Calculated properties

- Ti₃Ta₂N₆ (I4̄m2, no. 119): DFT-r2SCAN cell volume per atom 10.0 A^3/atom
- ThPdAg (I4/mmm, no. 139): DFT-PBE majority-minus-minority spin polarisation of the current 0.0 %
- ZrWN (P4/nmm, no. 129): DFT-PBE formation enthalpy -0.17 eV per atom
- Sc₃PbSe₄ (Pm3̄m, no. 221): revPBE average DOS within approximately ±0.4 eV of the Fermi level 0.615 states/eV per atom
- Ca₃V₂O₈ (C2/c, no. 15): DFT-HSE06 computed bandgap 5.15 eV [expt.: Ca3V2O8 (R3c): band gap 3.55 eV (powder, UV-vis diffuse reflectance)]
- K2S (Fm-3m): DFT-PBEsol lowest q = 0 optical phonon frequency ν_opt (minus sign if imaginary) 128.5 1/cm, mean phonon thermal conductivity κph at a temperature of 300 K 3.864 W/m·K, direction-averaged lattice contribution to the thermal conductivity at 300 K with every element isotopically pure 3.892 W/m·K
- MnFeO₄ (I4₁md, no. 109): r2SCAN+U magnetic moment per atom 0.17 μ_B/atom
- Sc2SnF8 (Cmcm): DFT-HSE06 computed bandgap 5.12 eV
- MnHfTa₂O₆ (Imm2, no. 44): r2SCAN+U (remark: the magnetic order is undecided) maximum on-site magnetic moment 4.31 μ_B, μ_0M_s 0.49 T, energy of the lowest non-ferromagnetic order relative to the ferromagnetic state 0.0 meV per magnetic atom
- LiNO₃ (R3̄c, no. 167), (0001) plane strained biaxially by +1.6%: DFT-PBEsol lattice parameter a 4.763 Å, c-axis lattice parameter 14.78 Å, density ρ 2.365 g cm⁻³, average distance from each atom to its closest neighbor 1.441 Å, shortest O nearest-neighbour distance 1.261 Å, longest center-to-vertex distance in the O coordination polyhedron 1.261 Å [expt.: unstrained LiNO3 (R-3c): a = 4.692, c = 15.215 Å (single crystal, single-crystal X-ray diffraction); unstrained LiNO3 (hexagonal, R-3c): density 2.38 g/cm³]
- Ni₃Ag₂Ge (P1̄, no. 2), nonmagnetic calculation: r2SCAN+rVV10 density ρ 9.74 g cm⁻³, cohesive energy of the solid 4.24 eV per atom, D(EF) 0.457 per eV per atom
- LiZr₂N₃ (C2/m, no. 12): DFT-r2SCAN cell volume per atom 11.8 A^3/atom
- KAuO₂ (Cmcm, no. 63): the RPA on formation and cohesion (on PBEsol's orbitals) E_f (RPA) -0.83 eV per atom, cohesive energy E_coh from ACFDT-RPA 3.04 eV per atom
- Hf₂CoCu (Fm3̄m, no. 225): DFT-PBE shear modulus of elasticity 46 GPa, Young modulus 125 GPa
- MgNiPt₂ (I4/mmm, no. 139): DFT-PBE formation enthalpy -0.45 eV per atom
- SrCaCdSb₂ (Cmc2₁, no. 36): r2SCAN+rVV10 density ρ 5.20 g cm⁻³, cohesive energy of the solid 3.24 eV per atom